Simulation summary

Within DFT (PBEsol), Li2Ca2AsSb (P4mm) (remark: doubtful) is found to have a hole effective mass (harmonic mean over directions) of 1.885 m_0. Within phonons alone in r2SCAN, at 300 K, Li2PtH2 (I4/mmm) is found to have an electron MFP at 300 K from r²SCAN of 35.3 nm. P substituting for S (6-fold site) in a sheet of GeBi2S2Te2 (1 in 8) was studied in DFT-LDA (remark: doubtful), where its electron work function equals 5.8 eV. GaBAs2 (P-4m2) (-2.4% uniaxial strain along [110]) was studied in DFT (PBEsol), where its atomic volume equals 18 A^3/atom. Within phonons alone in PBEsol, at 300 K, Hf3InB (Pm-3m) is found to have an electron λ_mfp(300 K) of 3.9 nm. MgZnSe2 (R-3m) was studied in DFT (PBEsol), where its calculated direct gap Eg,dir equals 0.624 eV. A sheet of α-SnO (P4/nmm) (1 layer) was studied in optB88-vdW, where its cleavage energy Ecl equals 0.5 J m⁻². Within DFT-LDA, C49 titanium disilicide is found to have a formation energy per atom of -0.7 eV atom⁻¹. When TiSi2 (Fddd) is measured, the formation enthalpy is -160 kJ/mol (mass spectrometry). MgBe2N2 (Fddd) was studied in DFT (PBE), where its magnetic moment per atom equals 0.0 μB/atom. Ti2HfC2N (I4mm) was studied in PET-OMat-S (machine-learned potential), where its GH equals 175.1 GPa, its Young's modulus E in the Hill approximation equals 423.6 GPa, its C11 equals 464.8 GPa, its C12 equals 136.7 GPa, its C13 equals 114.1 GPa and its C33 equals 532.2 GPa. Within PBE+D3(BJ), an isolated sheet of AsPS3 (P21/c) (N = 4 layers) is found to have a surface ionization potential (IP) of 5.6 eV. Within DFT (r2SCAN), Pd2CuIn (P-6m2) (using the Ag2CuIn cell parameters) is found to have a Fermi velocity averaged over the Fermi surface of 6.568 10⁵ m/s, an isotropically averaged Drude plasma energy of 5.700 eV, a bare in-plane plasma frequency ωp,ab of 5.627 eV, a ħω_p,c of 5.844 eV, a ⟨ρλ⟩ (orientational average) of 11.29 10⁻¹⁶ Ω m² and a ρ0λ within the basal plane of 10.87 10⁻¹⁶ Ω m². Within DFT (PBEsol), ZnTe (F-43m) (at 2 GPa) is found to have an atomic volume of 27 A^3/atom. Measurements on ZnTe (F-43m) at ambient pressure find a volume of 28.22 Å³/atom (diffraction). RuIr (P-6m2) was studied in DFT-LDA, where its density of states within about 0.2 eV of the Fermi energy equals 0.849 states/eV per atom. The Zn_Ag defect in Ti2Ag (I4/mmm) (on 1 of 9 sublattice sites) was studied in DFT (PBEsol), where its substitution energy E_sub equals -0.2 eV. Within r2SCAN, with polar phonons by Feynman's polaron, RbIO3 (R3m) is found to have an effective mass of the large electron polaron of 1.094 m_0 and a hole large-polaron effective mass of 3.201 m_0.